Calculated properties

SnGeSSe [No. 31] / vdW-DF3-opt1 / harmonic mean of the directional hole effective masses 0.348 m0
Th₇Hf₃O₂₀ [No. 1] / DFT-HSE06 / calculated minimum direct band gap 6.43 eV
NiIr₂O₆ [No. 150] / r²SCAN+U / d ln M/d ln V 1.66 / inverse volume compressibility 236 GPa
RbCdCrBr₆ [No. 149] / r²SCAN+U+rVV10 shifted to the HSE06 gap / refractive index at 589 nm (E ⊥ c) 1.95 / RI at 589 nm (along c) 1.90
YScIn₂N₄ [No. 119], +3% biaxial strain parallel to (001) / DFT-r2SCAN / a 4.875 Å / lattice parameter c 9.030 Å / theoretical density 6.493 g cm⁻³ / average nearest-neighbor distance 2.231 Å / distance from nitrogen to the closest atom in its first coordination shell 2.204 Å / longest N bond length in the first coordination shell 2.438 Å
Cu3Sn [I4/mmm], (001) surface, ending in half a plane of CuSn over 2 Cu / DFT-r2SCAN / out-of-plane displacement of outer tin atoms (positive away from the slab centre) -0.31 Å / out-of-plane displacement of outer copper atoms (positive away from the slab centre) -0.75 Å
InO [I4/mmm] / DFT-r2SCAN / dimensionless Fröhlich parameter α (electrons) 0.59 / electron Fröhlich polaron binding energy E_pol 37.4 meV / electron large-polaron effective mass 0.171 m0 / Fröhlich coupling constant for holes 1.26 / large hole polaron binding energy 81.7 meV / mode-averaged longitudinal polar-optical phonon energy 63 meV
Y₅Si₂Te₂ [No. 64] / DFT-r2SCAN / net spin moment 0.21 μB/atom
ZrMo₃C₂N₂ [No. 12], (010)-oriented surface, film thickness 7.4 Å / r²SCAN+SOC / DOS near E_F (about ±0.2 eV) 0.437 states/eV per atom
KRb₅Cu₂Br₄ [No. 12], using the KRb₅Au₂Br₄ cell parameters / DFT-HSE06 / calculated minimum direct band gap 2.573 eV / G_H 5.78 GPa / Hill-averaged Young's modulus 14.72 GPa / Poisson's ratio from the Hill-averaged bulk and shear moduli 0.272 / longitudinal wave speed c_L in a polycrystal 2.495 km/s / aggregate shear-wave velocity V_S 1.396 km/s
SrCaMgBi₂ [No. 36] / r²SCAN+rVV10 and r²SCAN / dominant Raman mode frequency 60 cm-1 / strongest Raman peak area as % of total spectral area 22 / Raman efficiency of the strongest peak 2300 ×10⁻⁹ per cm per sr / summed Raman efficiency ΣS_i (all peaks) 11000 ×10⁻⁹ per cm per sr / directionally averaged high-frequency permittivity 10.67
Ba₃Au₄Sn₄ [No. 71] / DFT-r2SCAN / bare conduction-electron plasma energy E_p 3.41 eV / lowest bare plasma energy over all polarisations 2.01 eV / lowest plasmon excitation energy 10.66 eV / −Re(ε)/Im(ε) at a wavelength of 633 nm 0.42 / solar absorptance of an opaque sample 43 % / luminous transmittance of a 10 nm thick film 39 %
Pb₅C₂Ge₃ [No. 8] / r²SCAN+rVV10 / formation enthalpy 0.79 eV/atom
Fe₁₀GaB₃ [No. 225] / DFT-r2SCAN / theoretical density 7.31 g cm⁻³ / formation energy ΔE_cp relative to the most competing phases 103 meV/atom / atomization energy per atom 4.95 eV/atom / D(E_F) 0.41 per eV per atom
K₆PaO₆ [No. 148] / r²SCAN shifted to the HSE06 gap / refractive index extrapolated to infinite wavelength 2.00 / ε_∞ 4.02 / n(589 nm) 2.29 / birefringence in the long-wavelength limit 0.014 / optical anisotropy Δn (589 nm) 1.102 / E_onset (direct absorption, α = 1/μm) 0.80 eV
AgCdGaF₆ [No. 163] / DFT-r2SCAN / 4d orbital population per Ag atom (occupied states) 10 / centre of gravity of the occupied Ag 4d states with respect to the top of the valence band -0.57 eV / 4d orbital population per Cd atom (occupied states) 10 / centre of gravity of the occupied Cd 4d states with respect to the top of the valence band -6.98 eV / 4s orbital population per Ga atom (occupied states) 0.4 / centre of gravity of the occupied Ga 4s states with respect to the top of the valence band -7.28 eV
BaNiRuGe₂ [No. 119] / optB88-vdW / DOS near E_F (about ±0.4 eV) 0.392 states/eV per atom
β-Ga2Se3 [Cc] / r²SCAN+rVV10 / bulk elastic modulus 38 GPa [measured: bulk modulus 51 GPa (powder, high-pressure X-ray diffraction)]
Sr₂Mg₂ZnHg₃Si₄ [No. 1], ordered, space group Cm, 39% unlike pairs / PET-OMAD-S (machine-learned potential) / mean atomic volume 21.4 A^3/atom
monoclinic hafnium dioxide, pair made of Hf-site Mg and Hf-site Ba / DFT-HSE06 / magnetic moment (q = -4) 0 μB
zircon-type yttrium arsenate / DFT-r2SCAN / mean Y Bader volume 11.9 Å3 / mean As Bader volume 7.6 Å3 / mean O Bader volume 14.8 Å3
CaNiAl₃ [No. 62] / DFT-r2SCAN / elastic stiffness constant C44 71.1 GPa / elastic stiffness constant C55 35.4 GPa / elastic stiffness constant C66 64.6 GPa
La₂OsAgC [No. 123] / DFT-r2SCAN / 5d orbital population per La atom (occupied states) 2.1 / occupied La 5d band centre relative to E_F -2.22 eV / 4f orbital population per La atom (occupied states) 0.2 / occupied La 4f band centre relative to E_F -1.83 eV / 5d orbital population per Os atom (occupied states) 6.8 / occupied Os 5d band centre relative to E_F -2.23 eV
Mg₄Sn₅ [No. 139] / DFT-r2SCAN / mean Mg Bader volume 12.9 Å3 / mean Sn Bader volume 33.8 Å3
Ba₂SrThTe₇ [No. 44] / r²SCAN+rVV10 / unsigned quadrupole coupling constant (QCC) of Sr 6.59 MHz / max. NQR freq. (Sr) 1.03 MHz / thorium electric field gradient (V_zz) -7.26 ×10²¹ V/m² / η of the EFG at Th 0.50 / unsigned quadrupole coupling constant (QCC) of Th 546 MHz / max. NQR freq. (Th) 157 MHz
C₃₂H₂₂CuN₈O₄S₄ [No. 1] / r²SCAN+rVV10 / valence-band effective DOS at 300 K 3.2e+20 cm⁻³ / ΔE to next VB (same spin) 0.26 eV / splitting between the highest spin-up and highest spin-down valence states 0.23 eV
InAsSe₃ [No. 12] / r²SCAN+SOC (remark: The undoped crystal's own electrons and holes change the coefficient by 10 μV/K or more up to 10¹⁹ per cm³ at 600 K and up to 10²⁰ at 900 K, and the second set's often at heavier doping and lower temperature too. Those values, of which some even have their sign reversed, hang on the gap, and on giving electrons and holes the same relaxation time. r2SCAN usually makes a gap too narrow. HSE06 gives these bands a gap of 0.87 eV) / undoped thermopower S at 300 K with relaxation time inversely proportional to the DOS -684 μV K⁻¹ / undoped thermopower S at 600 K with relaxation time inversely proportional to the DOS -339 μV K⁻¹ / undoped thermopower S at 900 K with relaxation time inversely proportional to the DOS -238 μV K⁻¹
Na₄Pa₃TaN₈ [No. 166] / DFT-r2SCAN / m_h* (ab plane) 0.60 m0 / m_h* (∥ c) 4.6 m0
arsenic monoselenide [No. 164] / r²SCAN+rVV10 / Im ε_inter at ħω = 0.5 eV 14 / Im ε_inter at ħω = 0.75 eV 11 / Im ε_inter at ħω = 1 eV 15 / Im ε_inter at ħω = 1.25 eV 20 / Im ε_inter at ħω = 1.5 eV 25 / Im ε_inter at ħω = 2 eV 38
K₄IBr₃ [No. 65] / r²SCAN+SOC / valence-band spin splitting Δ_v 0.00 meV / linear-in-k valence-band spin-splitting parameter 0.00 eV Å / CB spin splitting 0.00 meV / conduction-band spin-splitting constant α 0.00 eV Å
Am₃Si₂B₆O₁₆ [No. 2] / DFT-r2SCAN / net spin moment 0.78 μB/atom
BaNi12Si6 [R-3m] / DFT-r2SCAN / formation enthalpy -0.44 eV/atom